{"compound": "ordered CaMg2Se1.5S1.5", "space_group": "P2/m, no. 10", "system": "1 + 1 superlattice", "method": "hybrid DFT (HSE06)", "calculated energy band gap [eV]": 3.56}
{"compound": "Rb2Li2HfTe4", "space_group": "C222", "method": "hybrid DFT (HSE06)", "calculated energy band gap [eV]": 2.43}
{"compound": "ordered In0.125Ga0.875Sb", "space_group": "F-43m, no. 216", "system": "neutral V_Ga, site 24g at 0.0 0.25 0.25, Ga-rich", "method": "r2SCAN+rVV10", "E_form [eV]": 1.97}
{"compound": "ZnMn2GeO6", "space_group": "R3, no. 146", "method": "r2SCAN+U", "mean phonon frequency ⟨ω⟩ for Zn atoms [cm⁻¹]": 165, "mean phonon frequency ⟨ω⟩ for Mn atoms [cm⁻¹]": 276, "mean phonon frequency ⟨ω⟩ for Ge atoms [cm⁻¹]": 273, "mean phonon frequency ⟨ω⟩ for O atoms [cm⁻¹]": 460}
{"compound": "ekanite (Ca2ThSi8O20)", "system": "Th_Ca", "method": "r2SCAN with HSE06 band edges", "remark": "further charges may be stable", "number of unpaired electrons (q = +2)": 0.00, "number of unpaired electrons (q = +1)": 1}
{"compound": "InPaO4 (indium protactinium oxide)", "space_group": "P2/c, no. 13", "method": "DFT (r2SCAN)", "G [GPa]": 69, "elastic modulus [GPa]": 176}
{"compound": "Hf3O3N2", "space_group": "Cmcm, no. 63", "system": "C_N", "method": "r2SCAN with HSE06 band edges", "number of unpaired electrons (q = +3)": 0.00, "number of unpaired electrons (q = +1)": 0.00, "number of unpaired electrons (q = 0)": 1, "number of unpaired electrons (q = -1)": 0.00}
{"compound": "La3Sc2S7 (lanthanum scandium sulfide)", "space_group": "C2/m, no. 12", "method": "DFT (r2SCAN)", "R at λ = 450 nm [%]": 25, "R at λ = 550 nm [%]": 20, "R at λ = 633 nm [%]": 17, "R at λ = 650 nm [%]": 17}
{"compound": "KNaVSe3 (potassium sodium vanadium selenide)", "space_group": "C2/c, no. 15", "method": "r2SCAN+rVV10", "E_above_hull [meV/atom]": 53, "cohesion energy [eV atom⁻¹]": 3.64, "ρ_calc [g/cc]": 3.60}
{"compound": "Ag-Au-Sn compound Ag2AuSn", "space_group": "P4/mmm, no. 123", "system": "neutral V_Sn, 32-atom cell, from the pure elements", "method": "rev-vdW-DF2", "remark": "doubtful: it includes the strain energy of another functional's geometry", "E_form [eV]": 0.57}
{"compound": "BaCo2SbAs", "space_group": "I4mm", "method": "hybrid DFT (HSE06)", "remark": "doubtful: the cells may be in different spin or electronic states, so their differences needn't come from the stated change", "wavenumber of the lowest-lying optical phonon at the Brillouin zone centre (negative if imaginary) [cm⁻¹]": 93.14}
{"compound": "Au2RuCl6 (gold ruthenium chloride)", "space_group": "C2/c, no. 15", "method": "r2SCAN+rVV10", "saturation magnetic polarisation Js [T]": 0.10, "spin polarization of the density of states at the Fermi level [%]": -53}
{"compound": "La4OsPtBr2 (lanthanum osmium platinum bromide)", "space_group": "P2/m, no. 10", "method": "r2SCAN+rVV10", "N(EF) with SOC [per eV per atom]": 0.29}
{"compound": "ordered AuAlSTe0.5Se0.5", "space_group": "P1, no. 1", "method": "hybrid DFT (HSE06)", "calculated energy band gap [eV]": 2.45}
{"compound": "ordered In0.5Al0.5WO4", "space_group": "P-3m1, no. 164", "method": "r2SCAN+U", "G [GPa]": 28.2, "elastic modulus [GPa]": 70.1, "Poisson's ratio σ": 0.24, "ρ_calc [g/cc]": 5.40, "bulk modulus (K) [GPa]": 33.2, "universal anisotropic index": 1.8}
{"compound": "Po3Bi2", "system": "2D form", "method": "r2SCAN+D3(BJ)", "calculated lowest direct band-gap energy E_dir [eV]": 0.916}
{"compound": "antiperovskite Sr3SbN", "space_group": "Pm-3m, no. 221", "method": "r2SCAN+rVV10", "phonon cut-off frequency ν_max [cm⁻¹]": 426, "highest zone-centre LO frequency [cm⁻¹]": 361, "mean vibrational frequency [cm⁻¹]": 152, "Debye characteristic temperature from the first moment of the phonon spectrum [K]": 291, "width of the widest forbidden frequency range between phonon bands [cm⁻¹]": 28, "energy of zero-point lattice vibrations [meV/atom]": 28.2}
{"compound": "Hf-Ta-Cr compound HfTaCr", "space_group": "Imma, no. 74", "method": "DFT (r2SCAN)", "bulk modulus B [GPa]": 128}
{"compound": "La3Re3O11 (lanthanum rhenium oxide)", "space_group": "Pn-3, no. 201", "method": "DFT (r2SCAN)", "V/N [Å³ per atom]": 12.4}
{"compound": "CuS2F", "space_group": "C2221", "method": "r2SCAN+rVV10", "formation enthalpy [eV atom⁻¹]": -0.74}
{"compound": "CsMnHP3O10", "space_group": "C2", "system": "(100) surface, ending in half a plane of O over P, O, half a plane of O and O, from the bulk band edges", "method": "hybrid DFT (HSE06)", "surface electron affinity [eV]": 6.64}
{"compound": "Zr-Ir-Cu-In compound ZrIrCuIn", "space_group": "F-43m, no. 216", "method": "DFT (PBEsol)", "formation enthalpy [eV atom⁻¹]": -0.42}
{"compound": "Zn4B6O13", "space_group": "I-43m", "system": "Er on Zn's site", "method": "r2SCAN with HSE06 band edges", "remark": "further charges may be stable", "number of unpaired non-4f electrons (q = +1)": 0.00, "number of unpaired non-4f electrons (q = 0)": 1}
{"compound": "GaPO4", "space_group": "C2221", "experiment": "GaPO4 (P3121): electronic permittivity = 2.57 (optical); GaPO4 (quartz type, P3121): refractive index = 1.603 (at 589 nm)", "method": "hybrid DFT (HSE06)", "electronic part of the relative permittivity (εel)": 2.39, "refractive index": 1.55, "birefringence": 0.006, "normal-incidence reflectivity from ε∞": 0.046, "electronic polarizability [Å³ per formula unit]": 6.33}
{"compound": "Ba2CuGa", "space_group": "R3m", "method": "r2SCAN+rVV10", "Ga 4p orbital occupancy per atom": 3.2, "occupied Ga 4p band centre relative to EF [eV]": -1.54}
{"compound": "SrLaZnNbO6 (100)", "space_group": "P2_1, no. 4", "method": "DFT (r2SCAN)", "E_surf [J m⁻²]": 1.09}
{"compound": "Na2PdP2O7", "space_group": "C2/c, no. 15", "system": "conduction-band electrons", "method": "r2SCAN with spin–orbit coupling", "remark": "The electrons are so heavy that they may hop rather than move in bands, which the calculation assumes", "Seebeck coefficient α for a doping density of 1e+18/cm³ at 600 K [μV/K]": -757, "Seebeck coefficient α for a doping density of 1e+19/cm³ at 600 K [μV/K]": -558, "Seebeck coefficient α for a doping density of 1e+20/cm³ at 600 K [μV/K]": -359, "Seebeck coefficient α for a doping density of 1e+21/cm³ at 600 K [μV/K]": -154}
{"compound": "Cr-Fe-Pt compound CrFe2Pt", "space_group": "I-4m2, no. 119", "method": "DFT (PBEsol)", "remark": "doubtful", "net magnetic moment μ [μB/atom]": 0.64}
{"compound": "corundum-type gallium oxide", "system": "H_i", "method": "the study of a defect in HSE06 (with r2SCAN's lattice and size correction)", "formation energy of interstitial H⁺ at the valence band maximum (HSE06, relative to H2 gas) [eV]": -1.87}
{"compound": "ordered MoS1.5Te0.5", "space_group": "Pmm2, no. 25", "system": "neutral H_i, 24-atom cell", "method": "DFT-LDA", "calculated occupied-unoccupied gap [eV]": 0.000}
{"compound": "HfZr2B6 (hafnium zirconium boride)", "space_group": "P6/mmm, no. 191", "method": "DFT (r2SCAN)", "a-axis plasma energy [eV]": 4.7, "plasma frequency ωp along c [eV]": 4.5}
{"compound": "Mg2CuAlTe4", "space_group": "I-42m", "method": "hybrid DFT (HSE06)", "V/N [Å³ per atom]": 30.6}